Computed values

Cs4NpS4 (I-42m)
functional: r²SCAN+rVV10
average volume per atom: 39.4 Å3/atom

tetragonal MgAgZn2 (P4/mmm)
functional: LDA+SOC
average volume per atom: 15.3 Å3/atom

cubic NbMnCo4 (F-43m)
functional: r2SCAN meta-GGA
average volume per atom: 12.4 Å3/atom

orthorhombic PdPt5Ag2 (Immm), ε_[001] = -1.6%, uniaxial
functional: HISS
average volume per atom: 15.4 Å3/atom

orthorhombic Th4GeAs3 (Cmmm)
functional: r²SCAN+rVV10
average volume per atom: 27.2 Å3/atom

monoclinic Hg3BiI3 (Pm), ε_[010] = -4.5%, uniaxial
functional: DFT (PBEsol)
average volume per atom: 38.5 Å3/atom

HfAt2O7 (Cmcm)
functional: r2SCAN meta-GGA
average volume per atom: 15.8 Å3/atom

rhombohedral LaTlSTe (R3m)
functional: DFT (PBEsol)
average volume per atom: 31.9 Å3/atom

tetragonal cesium tetrachloroplatinate(II) (Cs2PtCl4) (P4/mmm)
functional: r²SCAN+rVV10
average volume per atom: 35.5 Å3/atom
expt.: Cs2PtCl4 (Cmcm): volume = 37.50 Å³/atom (diffraction)

orthorhombic CaNi2PH (Cmcm)
functional: r2SCAN meta-GGA
average volume per atom: 12.1 Å3/atom

orthorhombic In4AlP5 (Imm2)
functional: DFT-LDA
average volume per atom: 23.8 Å3/atom

monoclinic C6Cl4S4 (P21/c)
functional: r²SCAN+D3(BJ)
average volume per atom: 20.0 Å3/atom

tetragonal Sr4SbAsBr2 (I-4m2)
functional: SevenNet-0 (machine-learned potential)
average volume per atom: 34.9 Å3/atom

orthorhombic Ba2CaAu (Pmmn), (100) plane strained biaxially by -2.4%
functional: DFT (PBEsol)
average volume per atom: 40.5 Å3/atom

Na4BaAs2 (R-3m)
functional: vdW-DF-cx
average volume per atom: 27.3 Å3/atom

tetragonal Ir4Rh5Ni (P4/mmm), ε_[001] = -1.5%, uniaxial
functional: r2SCAN meta-GGA
average volume per atom: 13.6 Å3/atom